| Formula | Space group | Functional | Estimated energy of Ce³⁺'s 5d-4f emission [eV] |
|---|---|---|---|
| SrHf(BO3)2 | R-3, rhombohedral | an estimate of Ce³⁺'s light (r2SCAN+U ΔSCF and a learned potential's force constants, scaled to measurement) | 3.91 |
| BaY2MgAl2Hf2O12 | I-42d, tetragonal | an estimate of Ce³⁺'s light (r2SCAN+U ΔSCF and a learned potential's force constants, scaled to measurement) | 2.68 |
| RbYSiS4 | P2_1, monoclinic | an estimate of Ce³⁺'s light (PBEsol ΔSCF and a learned potential's force constants, scaled to measurement) | 2.64 |
| BaCaW2O8 | C2/m, monoclinic | an estimate of Ce³⁺'s light (r2SCAN+U ΔSCF and a learned potential's force constants, scaled to measurement) | 3.20 |
| Rb2NaYCl6 | Fm-3m, cubic | an estimate of Ce³⁺'s light (r2SCAN+U ΔSCF and a learned potential's force constants, scaled to measurement) | 3.45 |